## ZnInGaTe4 (No. 82)
strained cells' stresses (r2SCAN) results
longitudinal elastic constant supplied to AMSET: 57 GPa

## monoclinic zirconium oxide (No. 14), F–Mg defect pair (FO–MgZr)
r²SCAN results
remark: the host may rearrange around F_O–Mg_Zr(+1)
(+/-) thermodynamic transition level above the valence band edge: 0.36 eV

## Ta2RuAl3 (No. 194)
MS1 results
remark: doubtful: it includes the strain energy of another functional's geometry
ΔEf: -0.44 eV per atom

## Sc4Pd2CuAl (R-3m)
r²SCAN results
plasma frequency ωp: 3.84 eV
root mean square (RMS) electron velocity on the Fermi surface: 4.26 ×10⁵ m/s
ρ0λ product: 14.9 ×10⁻¹⁶ Ω m²
lowest Drude plasma frequency: 3.69 eV
max. plasma freq.: 3.91 eV
product of resistivity and electron mean free path along the most favourable axis: 14.4 ×10⁻¹⁶ Ω m²

## Fe4CoNiPd2Al8 (No. 123)
PBEsol+DMFT at 600 K with a fixed double counting results
magnetic-ion contribution to the states at the poorer edge of the DMFT gap (0 if there is no gap or a wide band sets it): 0.00 %

## CoRuSi (No. 129)
r²SCAN results
real relative permittivity (n² − k²) at 633 nm: 1.2
dielectric loss factor ε″ at 633 nm wavelength: 21

## Ca4Pd4As3 (No. 15)
r²SCAN results
theoretical VBM–CBM gap: 0.00 eV

## Cu2W2O7 (No. 12)
HSE results
theoretical direct gap Eg^dir: 1.80 eV
theoretical SOC-corrected band gap: 1.69 eV
theoretical density: 6.79 g/cm^3
energy relative to competing phases: 14 meV atom⁻¹

## Cs2Pb2Po(CO3)F2 (No. 156)
r²SCAN results
ΔEf: -1.78 eV per atom

## Ga2O3 (P63/mmc)
r²SCAN results
vibrational free energy at 50 K: 70 meV atom⁻¹
vibrational free energy at 100 K: 69 meV atom⁻¹
vibrational free energy at 200 K: 61 meV atom⁻¹
vibrational free energy at 298 K: 46 meV atom⁻¹
vibrational free energy at 600 K: -35 meV atom⁻¹
vibrational free energy at 1000 K: -197 meV atom⁻¹

## ordered In0.8Ga0.2P0.2As0.8 (No. 160), +4.5% biaxial strain in the (0001) plane
r²SCAN results
lowest optical phonon frequency at Γ (imaginary shown as negative): 35.55 1/cm

## thortveitite-type manganese(II) pyrovanadate
HSE results
largest local spin magnetic moment μ_spin: 4.385 Bohr magnetons
experimental value: Mn2V2O7 (alpha, triclinic, P-1): ordered moment = 5.19 μB (single crystal, for Mn, 4 K, single-crystal neutron diffraction refinement)

## Y2CBi (P63/mmc)
r²SCAN results
mean atoms-in-molecules (AIM) basin volume for Y: 15.8 Å^3
mean atoms-in-molecules (AIM) basin volume for C: 21.2 Å^3
mean atoms-in-molecules (AIM) basin volume for Bi: 38.3 Å^3

## Fd-3m LuRh2(111) on Fd-3m LuIr2(111)
r2SCAN+rVV10 results
work of separation W_sep: 5.25 J m⁻²
shortest interatomic distance across the interface: 2.62 Å
contact potential: -1.67 eV

## BeAg2HfS4 (No. 121)
GGA-PBEsol results
second-order elastic constant C33: 84.82 GPa
second-order elastic constant C44: 8.54 GPa
polycrystalline Poisson's ratio ν (Hill average): 0.429
polycrystalline longitudinal sound velocity: 4.052 km/s
polycrystalline shear wave velocity: 1.431 km/s
ΘD (elastic): 177.2 K

## Sc3AsS2Se4 (Cm), +2.25% uniaxial strain along [010]
r2SCAN+D3(BJ) results
atomic volume: 22.9 Å3/atom

## GaAl3O6 (R-3), Mg on Al's site, site 6c at 0 0 0.43, in the growth that favours it most
r2SCAN with HSE06 band edges results
remark: further charges may be stable
ΔEf(q = 0) with the Fermi energy at the VBM: 2.02 eV
ΔEf(q = -1) with the Fermi energy at the VBM: 3.54 eV

## NbRu2Cu (No. 123)
r²SCAN results
reflectance at a wavelength of 450 nm: 66 %
reflectance at a wavelength of 550 nm: 65 %
reflectance at a wavelength of 633 nm: 62 %
reflectance at a wavelength of 650 nm: 61 %

## La4Zr3O12 (No. 2), at 300 K
r²SCAN results
3rd-order/2nd-order force ratio in percent for thermal displacements with classical statistics: 14
percentage of the inverse lifetime of heat-carrying phonons due to four-phonon collisions: 5
Wigner coherence term as a percentage of total κL: 11

## P2O5(100)/ZnSe(110) interface
r2SCAN+rVV10 results
work of separation W_sep: 0.18 J m⁻²
shortest interatomic distance across the interface: 2.28 Å
interface dipole: -0.23 eV

## dinickel silicide (Ni2Si) (No. 59)
PET-OMat-S (machine-learned potential) results
atomic volume: 11.1 Å3/atom
experimental value: Ni2Si (P63/mmc): volume = 10.22 Å³/atom (diffraction)

## NaSnBi3 (No. 11)
r²SCAN results
magnetic moment per atom: 0.00 μB per atom

## ordered In0.2Al0.8As0.2P0.2Sb0.6 (No. 8)
r²SCAN results
atomic volume: 27.0 Å3/atom

## cubic Y2O3 (Ia-3), interstitial C, in the growth that favours it most
r2SCAN with HSE06 band edges results
ΔEf(q = +4) with the Fermi energy at the VBM: -5.73 eV
ΔEf(q = +2) with the Fermi energy at the VBM: -1.20 eV
ΔEf(q = +1) with the Fermi energy at the VBM: 1.81 eV
ΔEf(q = 0) with the Fermi energy at the VBM: 5.36 eV
ΔEf(q = -2) with the Fermi energy at the VBM: 13.65 eV

## Ta2NiB2 (No. 71)
r²SCAN results
average imaginary part of the interband relative permittivity (800–2500 nm): 32

## C36H28N2NiO2 (P-1)
r2SCAN+rVV10 shifted to the HSE06 gap results
theoretical onset energy in excess of the band gap Eg: 0.02 eV
direct absorption coefficient at 589 nm: 0.00 per μm
η_max of an ideal 0.5 μm thick solar cell (direct transitions only): 7.3 %

## Ca2HfTiO6 (P21/c)
r²SCAN results
vibrational free energy at 50 K: 62 meV atom⁻¹
vibrational free energy at 100 K: 61 meV atom⁻¹
vibrational free energy at 200 K: 52 meV atom⁻¹
vibrational free energy at 298 K: 35 meV atom⁻¹
vibrational free energy at 600 K: -52 meV atom⁻¹
vibrational free energy at 1000 K: -225 meV atom⁻¹

## La2Pd2Pt4P (No. 139)
r²SCAN results
unscreened intraband plasma energy: 4.05 eV
smallest principal value of unscreened ħω_p: 2.46 eV
lowest bulk plasmon energy: 11.27 eV
quasi-static Q_LSPR (−ε1/ε2) at 633 nm: 0.12
absorptance averaged over the solar spectrum in the opaque limit: 45 %
T_lum (film thickness 10 nm): 34 %

## quadruple perovskite NaCu3V4O12
HSE results
largest absolute integrated magnetization in any V atomic sphere: 0.75 Bohr magnetons
largest absolute integrated magnetization in any Cu atomic sphere: 0.70 Bohr magnetons

## R3m KBrO3(11-20) on Cmce FeSi2(010)
r2SCAN+rVV10 results
work of separation W_sep: 2.74 J m⁻²
shortest interatomic distance across the interface: 1.55 Å
interface dipole: 0.34 eV

## Rb3NpO4(OH)2·3H2O (C2/c)
r²SCAN results
occupation n_2p per O atom: 4.8
centre of gravity of the occupied O 2p states with respect to the top of the valence band: -2.47 eV
occupation n_1s per H atom: 0.4
centre of gravity of the occupied H 1s states with respect to the top of the valence band: -6.55 eV

## cubic BAs (F-43m), Be on B's site next to Si on As's site
r²SCAN results
(0/-) thermodynamic transition level above the valence band edge: 0.11 eV
(-/2-) thermodynamic transition level above the valence band edge: 0.76 eV